DFT results

* In2AlGa2P4As (space group Cm): r2SCAN V/N 22.8 Å^3/atom
* Cu2MnAlSe4 (space group I-4): r2SCAN V/N 22.0 Å^3/atom
* CdZn4S3Te2 (space group R3m, No. 160), P = 4 GPa: r²SCAN+rVV10+SOC V/N 22.6 Å^3/atom
* Au4AgIn (space group C2/m), -1.6% uniaxial strain along [001]: LDA V/N 17.2 Å^3/atom
* SrGaSb (space group Pnma, No. 62): r²SCAN+rVV10 V/N 30.2 Å^3/atom
* Ti3Al3CN5 (space group P3m1, No. 156): r2SCAN V/N 9.1 Å^3/atom
* Sc4In3GaO12 (space group P-1): MACE-MPA-0 (machine-learned potential) V/N 11.8 Å^3/atom
* Au3Ag (space group I4/mmm, No. 139): r2SCAN V/N 17.5 Å^3/atom
* KCaAsO4·8H2O (space group Amm2, No. 38): r²SCAN+rVV10 V/N 9.3 Å^3/atom
* Mg3MoN4 (space group C2/m, No. 12): r2SCAN V/N 12.2 Å^3/atom
* In2Ga2As3Sb (space group Amm2, No. 38): HSE06 V/N 27.2 Å^3/atom
* hexachlorobenzene (perchlorobenzene), (100) plane strained biaxially by +1%: r²SCAN+D3(BJ) V/N 18.5 Å^3/atom
* SrCoO6I (space group P312, No. 149): r²SCAN+rVV10 V/N 13.0 Å^3/atom
* MoTeSe (space group Cm, No. 8): r²SCAN+rVV10 V/N 23.3 Å^3/atom
* WRu3 (space group P63/mmc, No. 194): r2SCAN V/N 14.0 Å^3/atom
* MgAg3Al2 (space group P63/mmc, No. 194): r2SCAN V/N 17.2 Å^3/atom
* Mg3Pd6Ag2Au (space group C2/m, No. 12): r2SCAN V/N 15.8 Å^3/atom
* Y4Ni3Al16 (space group P4/mmm, No. 123): r2SCAN V/N 17.5 Å^3/atom
* Ti2WGa (space group P4/mmm, No. 123): r2SCAN V/N 15.8 Å^3/atom
* MgMnPt2 (space group Cmmm, No. 65): r2SCAN V/N 15.1 Å^3/atom
* Ti3Fe5B2 (space group P4/mbm, No. 127): r2SCAN V/N 10.9 Å^3/atom
* Sc12Ni5Al (space group Immm, No. 71): r2SCAN V/N 19.4 Å^3/atom
* rock salt yttrium(III) nitride, +0.75% [001] uniaxial strain: PBEsol V/N 14.4 Å^3/atom [lab value: unstrained YN (Fm-3m): volume = 14.50 Å³/atom (diffraction)]
* ZrSn2S4Se2 (space group Cm, No. 8): rev-vdW-DF2 V/N 24.3 Å^3/atom
* Mg2Ir (space group I4/mcm): r2SCAN V/N 18.6 Å^3/atom
* Ga4PAs2Sb (space group R3m): MACE-MPA-0 (machine-learned potential) V/N 24.4 Å^3/atom
* ScGa7N8 (space group Cm, No. 8): r2SCAN V/N 11.7 Å^3/atom
* Bi3InS6 (space group R3m, No. 160): rev-vdW-DF2 V/N 25.3 Å^3/atom
* cadmium(II) telluride (space group P42/mnm, No. 136): PBEsol V/N 36.2 Å^3/atom [lab value: CdTe (F-43m): volume = 34.01 Å³/atom (diffraction)]
* HfNb3Al2C2 (space group P3m1, No. 156): r2SCAN V/N 15.0 Å^3/atom
* In5NAs3Sb (space group R3m, No. 160), P = 0.5 GPa: BEEF-vdW V/N 28.3 Å^3/atom
* In1.5Sc0.5Si2O7 (space group C2/m, No. 12), random solid solution: r2SCAN V/N 11.9 Å^3/atom